crystal	symmetry	system	measured	functional	remark	result
rhombohedral Cu2Cr3TiS8	R-3m, #166	-	-	r2SCAN	metallic, and in good metals electrons carry most of the heat	ratio of bulk to shear moduli (K/G) 2.43; longitudinal speed of sound 6.07 km/s; vt 3.13 km/s; average sound velocity 3.50 km/s; Debye characteristic temperature 403 K; minimal lattice thermal conductivity (k_min) 1.0 W m-1 K-1
monoclinic Ag6Zn5Sn	P2/m, #10	-	-	r2SCAN	-	real relative permittivity (n² − k²) at 633 nm -20; optical dielectric constant (imaginary part, 633 nm) 16
tetragonal LaNiSb2(1 0 1)	P4/nmm, #129	top layer Sb, then NiSb	-	r2SCAN	-	change in distance of the outermost Sb atoms from the slab midplane on relaxation 0.16 Å
K3PuNb2O9	P-3m1	-	-	r²SCAN shifted to the HSE06 gap	-	calculated onset–gap separation (E_onset − E_gap) 0.62 eV; direct absorption edge (α = 10 μm⁻¹) 3.97 eV; coefficient of direct absorption for 589 nm light 0.00 per μm; ideal solar conversion efficiency of a 0.5 micron thick PV cell without phonon-assisted absorption 3.4 %
tetragonal Sc5NiPd4	P4/mmm, #123	-	-	r2SCAN	-	atomic volume 17.4 Å^3/atom
hexagonal lanthana	P-3m1, #164	fluorine-for-oxygen substitution neighboring interstitial oxygen	-	HSE06	F_O–O_i(-1) has rearranged away from the named sites; the host may rearrange around F_O–O_i(-3)	(−/3−) charge transition level above the VBM 5.07 eV; (−/3−) charge transition level below the CBM 0.23 eV
orthorhombic CaTi2O5	Pbam, #55	hole carriers	-	HSE06 + SOC	-	absolute Seebeck coefficient S(T = 900 K) at doping level N = 1e+18 cm⁻³ 846 μV/K; absolute Seebeck coefficient S(T = 900 K) at doping level N = 1e+19 cm⁻³ 648 μV/K; absolute Seebeck coefficient S(T = 900 K) at doping level N = 1e+20 cm⁻³ 450 μV/K; absolute Seebeck coefficient S(T = 900 K) at doping level N = 1e+21 cm⁻³ 252 μV/K
cubic K2LaNpO6	Fm-3m, #225	-	-	r2SCAN	-	minimum Np–O interatomic distance 2.01 Å; minimum La–O interatomic distance 2.38 Å; minimum K–O interatomic distance 3.11 Å
triclinic Sc2V3O8	P-1, #2	-	-	r²SCAN+U	-	axial strain εa (%) at a volume strain of 1% 0.38; percentage b-axis strain at 1% volumetric strain 0.35; percentage change in lattice constant c for a volume change of 1% 0.27
cubic Ba2SrSeO6	Fm-3m, #225	arsenic-for-oxygen substitution, 1 out of 24	-	r2SCAN	-	substitution energy 7.13 eV
Cu2Al2Te3Se	C2	electrons	-	HSE06 + SOC	-	absolute Seebeck coefficient S(T = 300 K) at doping level N = 1e+18 cm⁻³ -285 μV/K; absolute Seebeck coefficient S(T = 300 K) at doping level N = 1e+19 cm⁻³ -117 μV/K; absolute Seebeck coefficient S(T = 300 K) at doping level N = 1e+20 cm⁻³ -65 μV/K
Mg6Pd5Sb	Immm	-	-	r2SCAN	-	ε2^inter(0.5 eV) 115; ε2^inter(0.75 eV) 60; ε2^inter(1 eV) 37; ε2^inter(1.25 eV) 21; ε2^inter(1.5 eV) 18; ε2^inter(2 eV) 15
Sc5Al3C	P63/mcm	-	-	PET-OMAD-S (machine-learned potential)	-	softest optical mode frequency at q = 0 (negative if unstable) -89.82 cm-1
tetragonal NiRh2Zn4	I4/mmm, #139	-	-	r2SCAN	-	N(EF) 0.17 per eV per atom
orthorhombic Pb3(B3O7)(NO3)	Pnma, #62	-	a = 10.348, b = 7.891, c = 11.212 Å (293 K, diffraction, on the paper's own axes)	AM05	-	unit-cell parameter a 10.558 Å; unit cell dimension b 8.146 Å; c 11.143 Å
melt-quenched amorphous Si0.5Al0.25Ti0.25O1.875	-	-	-	r²SCAN+rVV10	a learned potential made the glass	Cahill minimum lattice thermal conductivity at room temperature 1.1 W m-1 K-1; high-temperature k_min from the Cahill model 1.2 W m-1 K-1; speed of sound (longitudinal) 5.77 km/s; transverse sound velocity 3.36 km/s
alpha-MgPd3	I4/mmm	-	-	r2SCAN	-	room-temperature resistivity 18.0 micro-ohm cm
rhombohedral terbium(III) formate (Tb(HCO2)3)	R3m, #160	-	-	r2SCAN	-	2p orbital population per O atom (occupied states) 4.7; centroid of the occupied O 2p PDOS (E_VBM = 0) -3.20 eV
trigonal GaTeSiAs	P3m1, #156	isolated sheet, layer count 3	-	r²SCAN+D3(BJ)	-	cleavage energy Ecl 0.30 J/m^2
rhombohedral Cu6Sn	R-3m, #166	-	-	AM05	doubtful: it includes the strain energy of another functional's geometry	E_f 0.03 eV atom⁻¹
monoclinic RbCdBe2F8	C2/m, #12	-	-	r2SCAN	-	ΔE_hull 44 meV/atom; crystal binding energy relative to isolated atoms 4.24 eV atom⁻¹; crystal density 3.93 g/cc
monoclinic Ac(OH)2Br	P2_1/m, #11	-	-	r2SCAN	-	ΔE_hull 0.0 meV/atom; crystal binding energy relative to isolated atoms 4.78 eV atom⁻¹; crystal density 6.10 g/cc; formation energy per atom including spin-orbit coupling -2.243 eV atom⁻¹
tetragonal SrNiGa	P4/nmm, #129	-	-	r2SCAN	-	width of the energy range where the principal components of Re ε differ in sign 0.00 eV; average interband dielectric loss factor ε″ over the 800–2500 nm band 26
film of orthorhombic SrCaSi(001) on hexagonal MoTe2(0001)	-	-	-	r²SCAN+rVV10	-	interfacial work of separation 0.63 J/m^2; d_min (film–substrate) 3.25 Å; dipole-induced potential shift at the interface -1.73 eV
triclinic Zr6IrN	P-1, #2	-	-	r2SCAN	-	second-order elastic constant C45 -1.6 GPa; second-order elastic constant C46 1.2 GPa; second-order elastic constant C56 6.9 GPa
monoclinic Rb2GaAs2	P2_1/c, #14	-	-	r²SCAN+rVV10	-	electron effective mass 0.79 m0
cubic LaTi2Al20	Fd-3m, #227	single Al ↔ Ti site swap, charge: 0	-	r2SCAN	-	total energy change on exchanging the positions of two nearby atoms 2.40 eV
PdSBr2	P-1	-	-	r²SCAN+rVV10	-	ΔE_hull 28 meV/atom; crystal binding energy relative to isolated atoms 2.92 eV atom⁻¹; crystal density 4.98 g/cc
orthorhombic CaPd6Au6	Immm, #71	-	-	r2SCAN	-	plasma energy ħω_p 4.61 eV; root-mean-square Fermi velocity 5.64 ×10⁵ m/s; ρ0λ product 14.4 ×10⁻¹⁶ Ω m²; min. plasma freq. 4.48 eV; largest intraband plasma frequency 4.70 eV; ρλ product along the best axis 13.1 ×10⁻¹⁶ Ω m²
orthorhombic PbMn2SnO8	Cmmm, #65	-	-	r²SCAN+U	-	Pb rms displacement from equilibrium along a, ⟨u_a²⟩^(1/2), at 298 K 0.071 Å; √⟨u_b²⟩ of Pb at 298 K 0.060 Å; root-mean-square displacement of lead along the c axis at 298 K 0.047 Å; Mn rms displacement from equilibrium along a, ⟨u_a²⟩^(1/2), at 298 K 0.054 Å; √⟨u_b²⟩ of Mn at 298 K 0.056 Å; root-mean-square displacement of manganese along the c axis at 298 K 0.055 Å
monoclinic niobium diphosphide (NbP2)	C2/m, #12	mobile electrons	-	HSE06 + SOC	-	absolute Seebeck coefficient S(T = 900 K) at doping level N = 1e+18 cm⁻³ 4 μV/K; absolute Seebeck coefficient S(T = 900 K) at doping level N = 1e+19 cm⁻³ 0 μV/K; absolute Seebeck coefficient S(T = 900 K) at doping level N = 1e+20 cm⁻³ -38 μV/K; absolute Seebeck coefficient S(T = 900 K) at doping level N = 1e+21 cm⁻³ -61 μV/K
rhombohedral Ba2IrCuGa6	R-3m, #166	-	-	r2SCAN	-	5p orbital population per Ba atom (occupied states) 5.9; occupied Ba 5p band centre relative to EF -14.00 eV; 5d orbital population per Ir atom (occupied states) 8.1; occupied Ir 5d band centre relative to EF -3.10 eV; 3d orbital population per Cu atom (occupied states) 9.7; occupied Cu 3d band centre relative to EF -3.55 eV